Calculated properties

[GGA-PBEsol] cubic Ni2AuSn (Fm-3m, #225): formation energy = -0.14 eV per atom
[vdW-DF-cx] rhombohedral Bi2Sn3Br6 (R-3m, #166): formation energy = -0.58 eV per atom
[r2SCAN+D4] hexagonal ZrTe2 (P63mc, #186): formation energy = -1.06 eV per atom; vs experimental value: ZrTe2 (P-3m1): formation enthalpy = -1.016 eV/atom (powder, 298.15 K, fluorine combustion calorimetry)
[r²SCAN] rhombohedral TiMnCuBe3 (R3m, #160): formation energy = -0.06 eV per atom
[HSE] monoclinic GaAl2N3 (Cm, #8): formation energy = -1.19 eV per atom
[GGA-PBE] monoclinic KNaV2O6 (C2/c, #15): formation energy = -2.36 eV per atom
[HSEsol] hexagonal BaPb2F6 (P-6, #174): formation energy = -2.90 eV per atom
[r2SCAN+rVV10] monoclinic LiWO3(OH)·H2O (P21, #4): formation energy = -1.78 eV per atom
[r²SCAN] CrFeBe4 (F-43m), no spin: formation energy = -0.06 eV per atom
[GGA-PBE] orthorhombic Cs3BO3 (Cmcm, #63), no spin: formation energy = -1.87 eV per atom
[r²SCAN] tetragonal LuSbO4 (I41/a, #88): formation energy = -2.54 eV per atom
[r²SCAN] orthorhombic Ra2Pd2Cd (Immm, #71): formation energy = -0.44 eV per atom